Simulation summary

Task: estimate the r2SCAN+rVV10 result for C7H7N5 (space group P2_1/c).
Answer: Bader volume averaged over C sites 8.9 Å^3, Bader volume averaged over H sites 5.4 Å^3 and Bader volume averaged over N sites 15.1 Å^3

Q: What does r2SCAN+rVV10 give for PTeSe3 (space group P2_1/c)?
A: The ΔHf is 0.00 eV per atom.

Task: estimate the r2SCAN+U result for MgIn2VF6 (space group Fm-3m).
Answer: Curie temperature 1.3 K, T_MFA 1.7 K, Curie–Weiss temperature 1.7 K, energy width of the spin-wave spectrum 0.39 meV, spin wave stiffness D 1.6 meV Å² and Aex 0.01 pJ/m

Task: estimate the r2SCAN meta-GGA result for Ti2IrPt (space group P4/mmm).
Answer: unscreened intraband plasma energy 5.27 eV, lowest unscreened intraband plasma energy over electric-field directions 5.18 eV, energy of the lowest plasmon mode 12.47 eV, solar energy absorption of an opaque layer 41 %, visible light transmission (VLT) through a 10 nm film 17 % and spectral width of the hyperbolic regime 0.00 eV

Q: What does r2SCAN+U+rVV10 give for NiMn2I6 (space group C2/m)?
A: The net magnetization is 0.89 Bohr magnetons per atom.

Task: estimate the r2SCAN+rVV10 result for GdFeO3-type BaZrS3.
Answer: Zr quadrupolar coupling constant CQ (absolute value) 2.76 MHz and position of the highest-frequency peak in the zirconium NQR spectrum 0.807 MHz

Task: estimate the HSE06 hybrid DFT result for the P–vacancy pair (V_Si–P_Si) in c-Si.
Answer: complex binding energy (positive means attraction) for p-type limit, EF = Ev 0.49 eV, complex binding energy (positive means attraction) for EF = Ev + Eg/2 1.13 eV and complex binding energy (positive means attraction) for neutral defects 1.70 eV

Q: What does r2SCAN meta-GGA give for Zr5Pb3 on Si(001)?
A: The interface energy per unit area is 0.39 J/m^2.

Task: estimate the rev-vdW-DF2 result for a two-dimensional crystal of 3R-WS2 (layer count 1).
Answer: valence band maximum below the vacuum level 5.92 eV
Measurements on WS2 (R3m) find a surface ionisation energy of 5.74 eV (film, 1 layer).

Task: estimate the r2SCAN meta-GGA result for Cd5TeSe4 (space group I-4).
Answer: volume 30.0 Å³/atom

Q: What does r2SCAN+U give for La4CuMn3O12 (space group P-1)?
A: The volume is 12.0 Å³/atom.

Q: What does r2SCAN meta-GGA give for La5B2N6 (space group C2/m)?
A: The ΔHf is -1.54 eV per atom.